Simulation summary

Na2PuBr6 in Pnnm, #58; r2SCAN+rVV10; average electron effective mass: 27.00 m0
Mg5NiO6 in C2/m, #12; r2SCAN+U; rms displacement of Mg along the a axis at 298 K: 0.063 angstrom; Mg rms displacement from equilibrium along b, ⟨u_b²⟩^(1/2), at 298 K: 0.063 angstrom; rms displacement of Mg along c at 298 K: 0.063 angstrom; rms displacement of Ni along the a axis at 298 K: 0.058 angstrom; Ni rms displacement from equilibrium along b, ⟨u_b²⟩^(1/2), at 298 K: 0.058 angstrom; rms displacement of Ni along c at 298 K: 0.058 angstrom
In0.12Si0.2Te0.68 glass; r2SCAN+rVV10 (remark: a learned potential made the glass); c_v (harmonic, 100 K): 0.170 kJ/(kg K); c_v (harmonic, 150 K): 0.196 kJ/(kg K); c_v (harmonic, 200 K): 0.209 kJ/(kg K); c_v (harmonic, 250 K): 0.217 kJ/(kg K); c_v (harmonic, 300 K): 0.222 kJ/(kg K); c_v (harmonic, 400 K): 0.227 kJ/(kg K)
Ti5TaAl2 in Pbam; DFT-r2SCAN; magnitude of C_Q(Al): 0.353 MHz; highest Al NQR frequency: 0.096 MHz
clinopyroxene ZnSiO3 in C2/c, #15, at T = 300 K; DFT-r2SCAN; κ_ph ∥ a: 2.2 W/mK; lattice thermal conductivity along [010]: 2.1 W/mK; LTC along the c-axis: 4.9 W/mK
α-MoSi2, dilute substitutional boron on the silicon site (B_Si); DFT-r2SCAN (remark: with a chemical potential of -0.55 eV for the replaced atom); solution enthalpy referenced to the pure solute element: 1.14 eV
Sr2AuGa in P2_1/m, #11; DFT-r2SCAN; CIE 1976 lightness: 75; color coordinate a*: 7; CIELAB yellow-blue coordinate b*: 13; C*_ab: 15
HfZrCoRh in F-43m, #216; DFT-r2SCAN; magnetic moment at the Hf site: -0.06 Bohr magnetons; magnetic moment at the Co site: 1.63 Bohr magnetons; magnetic moment at the Rh site: 0.35 Bohr magnetons
MoN in P6_3/mmc, #194; CHGNet 0.3.0 (machine-learned potential); mean atomic volume: 10 Å³ per atom [measured: MoN (P63mc): volume 10.01 Å³/atom (diffraction)]
amorphous Si51C28N15H6 at 2.191 g/cm³; r2SCAN+rVV10 (remark: a learned potential made the glass; this method failed its lab check; its conductivities tend to be low); κ_AF at 600 K: 0.931 W/mK
NaPa2Cl11 in Ibam, #72; r2SCAN+rVV10; formation energy: -2.1 eV per atom
NiIr3 in I4/mmm, #139; DFT-r2SCAN; Bader partial charge averaged over Ni sites: 0.40 e; Bader partial charge averaged over Ir sites: -0.13 e